First-principles data

| Crystal | Space group | Case | Theory | Mean atomic volume [Å3/atom] | measured |
|---|---|---|---|---|---|
| L12 LaPd3 | Pm-3m | -3.6% biaxial strain in the (001) plane | DFT (r2SCAN) | 17.9 | unstrained LaPd3 (Pm-3m): volume 18.89 Å³/atom (diffraction) |
| HfNbB4 | P6/mmm, hexagonal | - | DFT (r2SCAN) | 9.5 | - |
| NbSiAs | P4/nmm, tetragonal | 4 GPa | PET-OMat-S (machine-learned potential) | 16.0 | NbSiAs (P4/nmm) at ambient pressure: volume 16.04 Å³/atom (diffraction) |
| Bi2SF4 | R-3m | - | r²SCAN+rVV10 | 14.9 | - |
| B19 WIr | - | - | DFT (PBE) | 15.2 | volume 14.78 Å³/atom (diffraction) |
| fluorite-type RhH2 | - | - | DFT (r2SCAN) | 6.8 | - |
| LiAlAs2O7 | C2, monoclinic | - | hybrid DFT (HSE06) | 10.8 | - |
| Cu2Fe3S10 | P2/m | - | DFT (PBE) | 15.9 | - |
| anatase TiO2 | I41/amd | at 2.5 GPa | DFT (PBE) | 11.6 | TiO2 (I41/amd) at ambient pressure: volume 12.01 Å³/atom (diffraction) |
| LiPd | P-6m2, hexagonal | - | DFT (r2SCAN) | 13.7 | volume 13.70 Å³/atom (diffraction) |
| Cs2AuF5 | P4/mmm, tetragonal | - | r²SCAN+rVV10 | 21.9 | - |
| ZnRh2O4 spinel | - | - | DFT (r2SCAN) | 11.1 | volume 11.12 Å³/atom (diffraction) |
| InP3 | R-3m, rhombohedral | - | DFT (r2SCAN) | 20.4 | volume 19.79 Å³/atom (diffraction) |
| ordered Ta0.5Nb0.5S2 | P-6m2, hexagonal | - | DFT-LDA | 17.8 | - |
| Sc5Nb5Si8 | P-1 | - | DFT (PBE) | 17.2 | - |
| Ba4MnO5 | Immm, orthorhombic | - | r²SCAN+U | 18.9 | - |
| AgI2 | P-6m2, hexagonal | - | DFT (PBE) | 37.0 | - |
| TiRu2Cu | P4/mmm | - | DFT (PBE) | 13.7 | - |
| LiBaPdGe | P21/m, monoclinic | - | DFT (PBE) | 24.8 | - |
| ordered Ba0.5Sr0.5TiO3 | R3m, rhombohedral | (0001) plane strained biaxially by +0.75% | PET-OMAD-S (machine-learned potential) | 12.4 | - |
| Li2BeB | R3m | - | DFT (r2SCAN) | 10.7 | - |
| alpha-Ti | P63/mmc | at 6 GPa | MEAM (force field) | 16.8 | Ti (P63/mmc) at ambient pressure: volume 17.64 Å³/atom (diffraction) |
| β-LiAlSiO4 | P6422, hexagonal | - | r²SCAN+rVV10 | 12.8 | LiAlSiO4 (Pna21): volume 11.54 Å³/atom (diffraction) |
| CdGa2Te4 | I-42m, tetragonal | - | r²SCAN+rVV10 | 31.7 | CdGa2Te4 (I-4): volume 31.32 Å³/atom (diffraction) |
| Pd | Fm-3m | - | GFN1-xTB (tight binding) | 15.8 | volume 14.75 Å³/atom (diffraction) |
| K3Ba3Bi2Sb | P-62m, hexagonal | - | DFT (r2SCAN) | 42.3 | - |
| TiNiSb | F-43m | - | AM05 | 16.9 | volume 16.87 Å³/atom (diffraction) |
| Hg3PoBr4 | P1, triclinic | - | r²SCAN+rVV10 | 33.8 | - |
| Th2AlH5 | I4/mcm | - | r²SCAN+rVV10 | 11.9 | - |
| zinc-blende ZnSe | F-43m | -2.4% uniaxial strain along [001] | PET-OMAD-S+D3(BJ) (machine-learned potential) | 21.5 | unstrained ZnSe (F-43m): volume 22.55 Å³/atom (diffraction) |
| Cu7Sb2S9 | C2 | - | DFT (PBE) | 19.7 | - |
| Y3Sc2In3N8 | Cm, monoclinic | (010) plane strained biaxially by +3% | PET-OMAD-S (machine-learned potential) | 13.4 | - |